formula & symmetry & case & theory & remark & result & experiment \\
\hline
tetragonal Hf3Pd12Au & P4/mmm & - & r²SCAN & - & energy above the hull (EAH) 0.0 meV/atom; cohesive energy (E_coh) 5.19 eV atom⁻¹; electronic density of states at the Fermi level N(E_F) 0.24 per eV per atom; bare electronic specific heat coefficient γ 9.1 mJ/(mol K²); density 13.24 g/cm^3; formation energy with SOC -0.709 eV atom⁻¹ & - \\
In2BiSb & P-4m2 & - & r²SCAN & - & mean linear expansion coefficient α at 300 K 5.694 10⁻⁶/K; average Grüneisen parameter at 300 K 0.617; constant-pressure heat capacity at 300 K 97.52 J/(mol K); S at 298.15 K 187.40 J/(mol K) & - \\
hexagonal tin monoarsenide (SnAs) & P63/mmc & - & r²SCAN & - & S at 298.15 K 85.68 J/(mol K) & - \\
monoclinic Rh2Co & C2/m & under uniaxial strain of +0.75% in the [010] direction & PBEsol+DMFT & - & linear specific heat coefficient γ 28.827 mJ/(mol K²) & - \\
orthorhombic Ti6VRh5 & Cmmm & - & r²SCAN & - & energy above the hull (EAH) 0.0 meV/atom; cohesive energy (E_coh) 5.73 eV atom⁻¹; electronic density of states at the Fermi level N(E_F) 0.71 per eV per atom; bare electronic specific heat coefficient γ 20.0 mJ/(mol K²); density 8.07 g/cm^3 & - \\
orthorhombic ZrTi2Te & Cmcm & - & r²SCAN & - & energy above the hull (EAH) 55 meV/atom; cohesive energy (E_coh) 4.80 eV atom⁻¹; electronic density of states at the Fermi level N(E_F) 0.70 per eV per atom; bare electronic specific heat coefficient γ 6.60 mJ/(mol K²); density 6.56 g/cm^3; formation energy with SOC -0.460 eV atom⁻¹ & - \\
tetragonal WNi2Pt & I-4m2 & - & r²SCAN & - & energy above the hull (EAH) 30 meV/atom; cohesive energy (E_coh) 5.91 eV atom⁻¹; electronic density of states at the Fermi level N(E_F) 0.63 per eV per atom; bare electronic specific heat coefficient γ 5.96 mJ/(mol K²); density 16.03 g/cm^3; formation energy with SOC -0.163 eV atom⁻¹ & - \\
cubic VFeSb & F-43m & - & r²SCAN & - & phonon entropy S_ph(50 K) 6.6 J/(mol K); phonon entropy S_ph(100 K) 25.2 J/(mol K); phonon entropy S_ph(200 K) 62.1 J/(mol K); phonon entropy S_ph(298 K) 88.5 J/(mol K); phonon entropy S_ph(600 K) 138.6 J/(mol K); phonon entropy S_ph(1000 K) 176.4 J/(mol K) & - \\
orthorhombic Y2IrCoZn & Imm2 & - & PBEsol+DMFT & - & linear specific heat coefficient γ 11.225 mJ/(mol K²) & - \\
orthorhombic niobium disilicide (NbSi2) & Cmcm & - & PBEsol+DMFT & - & linear specific heat coefficient γ 3.198 mJ/(mol K²) & NbSi2 (P6222): Sommerfeld coefficient 3.45 mJ/(mol K²) (low-temperature specific heat) \\
cubic ScCu4In & F-43m & - & PBEsol & - & lowest q = 0 optical phonon frequency ν_opt (minus sign if imaginary) 105.8 cm⁻¹; mean linear expansion coefficient α at 300 K 13.71 10⁻⁶/K; average Grüneisen parameter at 300 K 1.927; constant-pressure heat capacity at 300 K 144.96 J/(mol K); S at 298.15 K 201.30 J/(mol K) & - \\
delafossite PdCoO2 & R-3m & - & PBEsol+DMFT & - & linear specific heat coefficient γ 1.396 mJ/(mol K²) & Sommerfeld coefficient 1.28 mJ/(mol K²) \\
(SiO2)0.613(Al2O3)0.227(MgO)0.16 glass & - & - & r2SCAN+rVV10 & a learned potential made the glass & vibrational entropy (300 K) 1.72 k_B per atom; E_ZPE 96.6 meV/atom & - \\
tetragonal RhPdGa2 & P4/mmm & - & r²SCAN & - & energy above the hull (EAH) 90 meV/atom; cohesive energy (E_coh) 4.41 eV atom⁻¹; electronic density of states at the Fermi level N(E_F) 0.42 per eV per atom; bare electronic specific heat coefficient γ 4.00 mJ/(mol K²); density 10.31 g/cm^3 & - \\
rhombohedral Zr2Pd3Si & R-3m & - & PBEsol+DMFT & - & linear specific heat coefficient γ 24.474 mJ/(mol K²) & - \\
tetragonal Cu15AuZn4 & P4/mmm & - & r²SCAN & - & energy above the hull (EAH) 5 meV/atom; cohesive energy (E_coh) 3.45 eV atom⁻¹; electronic density of states at the Fermi level N(E_F) 0.26 per eV per atom; bare electronic specific heat coefficient γ 12.4 mJ/(mol K²); density 9.65 g/cm^3; formation energy with SOC -0.067 eV atom⁻¹ & - \\
rhombohedral Y2Pt6P & R-3m & - & r²SCAN & - & energy above the hull (EAH) 0.0 meV/atom; cohesive energy (E_coh) 6.18 eV atom⁻¹; electronic density of states at the Fermi level N(E_F) 0.28 per eV per atom; bare electronic specific heat coefficient γ 5.94 mJ/(mol K²); density 14.61 g/cm^3; formation energy with SOC -1.066 eV atom⁻¹ & - \\
rhombohedral TlTbS2 & R-3m & - & r2SCAN+rVV10 & - & phonon entropy S_ph(50 K) 31.6 J/(mol K); phonon entropy S_ph(100 K) 69.2 J/(mol K); phonon entropy S_ph(200 K) 124.4 J/(mol K); phonon entropy S_ph(298 K) 161.2 J/(mol K); phonon entropy S_ph(600 K) 228.8 J/(mol K); phonon entropy S_ph(1000 K) 279.6 J/(mol K) & - \\
V2MoTe6 & P-6m2 & - & PBEsol+DMFT & - & linear specific heat coefficient γ 38.835 mJ/(mol K²) & - \\
tetragonal Ba2HfO2S2 & I4/mmm & - & r²SCAN & - & phonon entropy S_ph(50 K) 23.1 J/(mol K); phonon entropy S_ph(100 K) 70.0 J/(mol K); phonon entropy S_ph(200 K) 152.6 J/(mol K); phonon entropy S_ph(298 K) 212.8 J/(mol K); phonon entropy S_ph(600 K) 327.6 J/(mol K); phonon entropy S_ph(1000 K) 415.8 J/(mol K) & - \\
Y6InAs2Se3 & C2/m & - & r2SCAN+rVV10 & - & energy above the hull (EAH) 45 meV/atom; cohesive energy (E_coh) 5.32 eV atom⁻¹; electronic density of states at the Fermi level N(E_F) 0.28 per eV per atom; bare electronic specific heat coefficient γ 7.9 mJ/(mol K²); density 5.73 g/cm^3 & - \\
rhombohedral Ca2YSbO6 & R-3 & - & r²SCAN & - & phonon entropy S_ph(50 K) 11 J/(mol K); phonon entropy S_ph(100 K) 49 J/(mol K); phonon entropy S_ph(200 K) 134 J/(mol K); phonon entropy S_ph(298 K) 206 J/(mol K); phonon entropy S_ph(600 K) 358 J/(mol K); phonon entropy S_ph(1000 K) 480 J/(mol K) & - \\
tetragonal WNi12Al3 & P4/mmm & - & r²SCAN & - & energy above the hull (EAH) 1 meV/atom; cohesive energy (E_coh) 5.00 eV atom⁻¹; electronic density of states at the Fermi level N(E_F) 0.35 per eV per atom; bare electronic specific heat coefficient γ 13.3 mJ/(mol K²); density 9.05 g/cm^3; formation energy with SOC -0.340 eV atom⁻¹ & - \\
monoclinic Pd3PtBi4 & Cm & - & r²SCAN & - & energy above the hull (EAH) 61 meV/atom; cohesive energy (E_coh) 3.62 eV atom⁻¹; electronic density of states at the Fermi level N(E_F) 0.42 per eV per atom; bare electronic specific heat coefficient γ 7.92 mJ/(mol K²); density 13.03 g/cm^3; formation energy with SOC -0.149 eV atom⁻¹ & - \\